Task: estimate the M06-SX result for ScSb (space group #198) (remark: doubtful).
Answer: computed direct gap Eg,dir 0.714 eV

Task: estimate the DFT-HSE06 result for Zn2MoO4 (space group #15) (remark: doubtful: the cell may not be fully relaxed).
Answer: computed direct gap Eg,dir 1.119 eV

Task: estimate the DFT-PBEsol result for HAlSeO5 (space group #15) (using the HAlSO5 cell parameters).
Answer: computed direct gap Eg,dir 3.106 eV

Q: What does GAM give for Fr2ThI6(0001) (space group #164) (film 13.7 angstroms in thickness)?
A: The computed direct gap Eg,dir is 2.447 eV.

Q: What does B3PW91 give for Li2RaGeSe4 (space group #121) (+0.8% (001) biaxial strain)?
A: The computed direct gap Eg,dir is 2.832 eV, the energy relative to the unstrained structure is 0.569 meV/atom and the mean in-plane stress σ∥ (positive = tensile) is 0.474 GPa.

Q: What does B3PW91 give for CuAl2Se3Cl (space group #8)?
A: The computed direct gap Eg,dir is 2.868 eV.

Task: estimate the HSE06@PBE result for Al4TeSe2S (space group #156).
Answer: computed direct gap Eg,dir 2.029 eV

Task: estimate the DD-PBE0 result for ordered In0.5Al0.5N (space group #156) (-0.5% (11-20) biaxial strain).
Answer: computed direct gap Eg,dir 2.111 eV
Experiment gives In0.5Al0.5N (alloy, wurtzite, P63mc) an optical gap of 2.56 eV (film, sputtered on sapphire, degenerate n-type 10^20-10^21 cm-3, Burstein-Moss shifted).

Q: What does DFT (LDA) give for RbSbSeTe (space group #160)?
A: The computed direct gap Eg,dir is 1.230 eV.

Task: estimate the RS-DDH result for CaSnN2 (space group #122).
Answer: computed direct gap Eg,dir 2.473 eV
Experiment gives CaSnN2 (R-3m) a band gap of 2.3 eV (UV-vis diffuse reflectance).

Task: estimate the HISS+SOC result for ScNbO4(110) (space group #12) (film 11.1 angstroms in thickness).
Answer: computed direct gap Eg,dir 5.984 eV
In experiments on bulk ScNbO4 (monoclinic wolframite-type, P2/c), the band gap is 4.8 eV (powder, UV-vis diffuse reflectance).

Q: What does DFT-r2SCAN give for Mg2GeSi2O8(001) (space group #12) (film 7.6 angstroms in thickness)?
A: The computed direct gap Eg,dir is 2.972 eV.

Task: estimate the DFT-HSE06 result for Cd2HgSSe2 (space group #36).
Answer: computed direct gap Eg,dir 1.182 eV

Task: estimate the DFT (LDA) result for Ba2Ga2TaNbO10 (space group #2) ((001) plane strained biaxially by +2.4%, remaining dimensions unchanged).
Answer: computed direct gap Eg,dir 3.080 eV

Q: What does DD-r2SCANH+SOC give for In4O4I3Br (space group #8)?
A: The computed direct gap Eg,dir is 2.383 eV.

Q: What does PBE0@PBE give for rosiaite-type PbSb2O6 (-4.5% (0001) biaxial strain)?
A: The computed direct gap Eg,dir is 5.005 eV.

Task: estimate the DD-RSH-CAM result for Ca2TiO4 (space group #139).
Answer: computed direct gap Eg,dir 5.042 eV

Task: estimate the HISS result for Cd2YBiO6 (space group #146).
Answer: computed direct gap Eg,dir 3.734 eV and directionally averaged hole effective mass (harmonic mean) 3.345 m0

Q: What does HSE06+D3 give for N (space group Immm) (at 3 GPa)?
A: The computed direct gap Eg,dir is 9.311 eV and the directionally averaged hole effective mass (harmonic mean) is 3.525 m0.
As measured, N2 (Pa-3) has an optical gap of 8.5 eV (film, 6 K, VUV absorption).

Task: estimate the DD-r2SCANH result for powellite (CaMoO4) (uniaxial strain ∥ [001]: +2%).
Answer: computed direct gap Eg,dir 6.135 eV
Measurements on unstrained CaMoO4 (I41/a) find a band gap of 4.76 eV (single crystal, optical absorption edge).

Q: What does WC give for SnZrO3 (space group #99) (uniaxial strain ∥ [110]: +1%)?
A: The computed direct gap Eg,dir is 2.053 eV.

Task: estimate the DFT-HSE06 result for BaSrTi2O6 (space group #123).
Answer: computed direct gap Eg,dir 3.474 eV
Experimentally, BaSrTi2O6 (alloy, Pm-3m) has a smallest direct gap of 3.96 eV (film, optical transmittance).

Q: What does DFT-HSE06 give for ordered InSe0.5S0.5 (space group #31)?
A: The computed direct gap Eg,dir is 2.268 eV.

Task: estimate the HISS result for CH6BF4N3 (space group #160).
Answer: computed direct gap Eg,dir 8.316 eV
Experimentally, CH6BF4N3 (R3m) has an optical gap of 6.42 eV (UV transmission cut-off edge).

Task: estimate the HISS+SOC result for In3BiSe(010) (space group #11) (film 8.9 angstroms in thickness).
Answer: computed direct gap Eg,dir 0.594 eV

Task: estimate the optB86b-vdW result for Tl2Ga2Se3Te (space group #160).
Answer: computed direct gap Eg,dir 0.277 eV

Q: What does HSE06+D3 give for Cu2TeBr6 (space group #148) (uniaxial strain ∥ [1-100]: +2.4%)?
A: The computed direct gap Eg,dir is 2.559 eV and the energy relative to the unstrained structure is 1.429 meV/atom.

Q: What does optB88-vdW give for CsLi2SbBr6 (space group R-3)?
A: The computed direct gap Eg,dir is 3.021 eV.

Task: estimate the DFT-HSE06 result for AgBO2 (space group #122).
Answer: computed direct gap Eg,dir 3.333 eV

Q: What does HSE06+D3(BJ) give for 3R-MoSe2 (space group #160) (uniaxial strain ∥ [0001]: -0.8%)?
A: The computed direct gap Eg,dir is 1.907 eV.
Experiment gives unstrained MoSe2 (2H, P63/mmc) a smallest direct gap of 1.69 eV (single crystal, 77 K, A exciton series limit, E perpendicular to c, exciton absorption series).

Task: estimate the TM result for Cd3Mg2Se4Te (space group #44).
Answer: computed direct gap Eg,dir 1.070 eV

Task: estimate the DD-r2SCANH result for RbNa2TeH (space group #123).
Answer: computed direct gap Eg,dir 4.098 eV